Computed values

- ThScZn2Ga2 [No. 164]: r2SCAN nearest-neighbour Zn–Ga distance 2.50 Å, nearest-neighbour Sc–Zn distance 2.89 Å, nearest-neighbour Th–Ga distance 3.21 Å
- Na4Bi3MnSe8 [No. 166]: r2SCAN+rVV10 μ_Mn 4.12 μ_B
- L12 NiAu3 [Pm-3m]: r2SCAN lowest zone-center optical phonon frequency (negative if imaginary) 83.73 cm-1
- Rh2NiAl [No. 123]: r2SCAN interband imaginary permittivity ε″ at 3 eV 14, interband imaginary permittivity ε″ at 5 eV 5.5
- SrCaAg [No. 63]: MACE-MPA-0 (machine-learned potential) E_form -0.18 eV/atom
- ZrS3 [No. 11]: SCAN unit cell dimension a 5.180 Å, lattice parameter b 3.651 Å, cell parameter along the c axis 9.237 Å, angle between the a and c axes 97.69 deg [measured: a = 5.134, b = 3.636, c = 9.003 Å (powder XRD, on the paper's own axes)]
- CsSnTeSe2 [No. 2]: r2SCAN+rVV10 bulk modulus 17 GPa
- TeSe4 [No. 9], n-type carriers: r2SCAN + spin-orbit coupling (remark: The undoped crystal's own electrons and holes change the coefficient by 10 μV/K or more up to 10¹⁸ per cm³ at 600 K and up to 10¹⁹ at 900 K, and the second set's often at heavier doping and lower temperature too. Those values, of which some even have their sign reversed, hang on the gap, and on giving electrons and holes the same relaxation time. r2SCAN usually makes a gap too narrow. HSE06 gives these bands a gap of 1.09 eV) thermopower S with 1e+18 carriers/cm³ at 600 K -565 μV/K, thermopower S with 1e+19 carriers/cm³ at 600 K -487 μV/K, thermopower S with 1e+20 carriers/cm³ at 600 K -292 μV/K, thermopower S with 1e+21 carriers/cm³ at 600 K -109 μV/K
- Ta4FeZn [P4/mcc], (101) surface, 7.8 Å film: vdW-DF3-opt1 electronic DOS in a window of about ±0.2 eV centered on the Fermi energy 1.137 states/eV per atom
- BiXeF9 [P-1]: r2SCAN+rVV10 conduction-band density-of-states effective mass 3.7 m0, N_C (300 K) 1.8e+20 cm⁻³, energy of the next conduction band above the lowest one 0.24 eV, hole effective mass m_p* 18 m0, hole density-of-states effective mass 17 m0, 300 K effective density of valence-band states N_V 1.8e+21 cm⁻³
- MnFe2Ni [No. 139]: PBEsol (remark: doubtful) bulk modulus 196 GPa
- ZrBr2 [No. 160]: HSE06 calculated bandgap 1.12 eV
- cubic Y2O3 [No. 206], complex formed by F replacing O and a missing Y atom: r2SCAN (remark: the host may rearrange around F_O–v_Y(+1)) E_bind for F_O^1+ + v_Y^0 → (F_O–v_Y)^1+ (positive = bound) 0.90 eV
- CaIn2O2 [No. 164]: PET-MAD, harmonic, on a structure that the potential relaxed and DFT didn't lowest zone-center optical phonon frequency (MLIP, imaginary shown as negative) 29 cm-1, highest Γ-point phonon frequency without LO-TO splitting (machine-learning potential) 478 cm-1, lowest vibrational wavenumber among modes that double the unit cell (machine-learned force field, negative when imaginary) 11 cm-1, frequency of the most unstable phonon mode with a machine-learned interatomic potential (negative, or 0 if all modes are stable) 0 cm-1, maximum phonon frequency (machine-learning potential) 480 cm-1, MLIP-predicted mean phonon wavenumber 190 cm-1
- dysprosium gallium garnet (Dy3Ga5O12): HSEsol high-frequency dielectric constant 3.70
- TlThSe2Cl [P21/m]: r2SCAN+rVV10 ΔE(VB1–VB2) 0.10 eV
- L21 Pd2MnSn: r2SCAN average on-site harmonic force constant for palladium 69 N/m, average on-site harmonic force constant for manganese 92 N/m, average on-site harmonic force constant for tin 132 N/m
- Mg3La3Pt2Zn [P-62m]: vdW-DF2 electronic DOS in a window of about ±0.2 eV centered on the Fermi energy 0.659 states/eV per atom
- ternary skutterudite Ge3Ir2S3, (0001) facet: r2SCAN E_surf 1.15 J/m2
- Ti4MoAl3 [No. 123]: PET-OMat-S (machine-learned potential) lowest zone-center optical phonon frequency (negative if imaginary) 96.04 cm-1
- ScTi3Co8 [No. 160]: HSE06 (remark: doubtful: it includes the strain energy of another functional's geometry) E_form 0.28 eV/atom
- MgLa4Ag2Zn [No. 166], ε_[0001] = +1%, uniaxial: PET-OMat-S (machine-learned potential) volume 28.7 Å^3/atom
- BaAgScTe3 [No. 63], T/K = 300: r2SCAN+rVV10 lattice thermal conductivity along the a axis within a single 100 nm grain 1.4 W/mK, κ_L along b in a single 100 nm grain 0.62 W/mK, lattice thermal conductivity κ_L of an individual 100 nm crystallite along the c axis 0.88 W/mK
- Nb4Rh5Ga [No. 47]: r2SCAN bare plasma frequency ω_pl 5.54 eV, rms Fermi velocity ⟨v_F²⟩^(1/2) 5.08 ×10⁵ m/s, bulk resistivity × electron mean free path 8.76 ×10⁻¹⁶ Ω m², lowest free-carrier plasma energy 3.82 eV, highest plasma frequency ω_p in any direction 6.59 eV, ρ_0λ along the best axis 6.37 ×10⁻¹⁶ Ω m²